Calculated properties

Formula, Symmetry, System, Theory, Remark, Result, lab value
CoSi, Pnma, -2.4% biaxial strain in the (001) plane, GGA-PBEsol, without LO-TO splitting, top optical phonon 503 cm⁻¹, "unstrained CoSi (P213): highest zone-centre phonon 420 cm⁻¹ (single crystal, infrared reflectivity)"
TbHg(100) deposited on SnO₂(100), -, -, r²SCAN+rVV10, this method failed a lab check: work of separation, work of separation 5.14 J/m², -
Rb₂AcReN₄, Pmn2₁, -, r²SCAN shifted to the HSE06 gap, -, refractive index at 589 nm (along a) 2.36; refractive index at 589 nm (along b) 2.22; refractive index at 589 nm (along c) 2.27, -
CsErZnSe₃, Cmcm, Li_Zn defect, r²SCAN+rVV10 with HSE06 band edges, further charges may be stable; 4f levels left out, transition level above valence band (0/-1) 0.21 eV; transition level below conduction band (0/-1) 2.84 eV, -